Simulation summary

Calculations on BeTe (space group F-43m) with HSE06 yield a volume per atom of 22.4 Å^3/atom.
Calculations on AuCuCl6 (space group R-3) with PET-MAD-S 1.6 (machine-learned potential) yield a volume per atom of 22.1 Å^3/atom.
Calculations on tetragonal CdBeO2 (space group No. 122) with r2SCAN yield a volume per atom of 10.3 Å^3/atom.
Calculations on orthorhombic Cu2Ge (space group No. 62) with r2SCAN yield a volume per atom of 13.2 Å^3/atom.
With r2SCAN, we obtain for tetragonal Ca4Nd4Cu3Al2O16 (space group No. 139) a volume per atom of 12.4 Å^3/atom.
Measurements on Be4B (P4/nmm) find a volume of 8.00 Å³/atom (diffraction). With MS2, we obtain for tetragonal Be4B (space group No. 129) a volume per atom of 7.8 Å^3/atom.
Calculations on tetragonal HfZr3O8 (space group No. 121) (under biaxial strain of +1.5% in the (100) plane) with TPSS yield a volume per atom of 11.5 Å^3/atom.
With r2SCAN, we obtain for Sr3Pd4In2 (space group C2/m) a volume per atom of 25.1 Å^3/atom.
Calculations on C3H12InN (space group R3m) (at 3 GPa) with HSE06+D3 yield a volume per atom of 8.5 Å^3/atom.
Calculations on KSr2Ni2O6 (space group P-1) with r²SCANh yield a volume per atom of 12.8 Å^3/atom.
With OFR2, we obtain for orthorhombic Nb2Ga3Pd3 (space group No. 21) a volume per atom of 15.3 Å^3/atom.
With LDA, we obtain for trigonal InScN2 (space group No. 164) a volume per atom of 13.5 Å^3/atom.
With r²SCAN+rVV10, we obtain for Hg3SnTe2F6 (space group C2/m) a volume per atom of 20.1 Å^3/atom.
With HSE06, we obtain for tetragonal HfTaNbAu (space group No. 139) a volume per atom of 18.6 Å^3/atom.
With r2SCAN, we obtain for monoclinic BaCaPtAs2 (space group No. 12) a volume per atom of 25.7 Å^3/atom.
With rev-vdW-DF2, we obtain for trigonal WSSe (space group No. 156) a volume per atom of 19.2 Å^3/atom.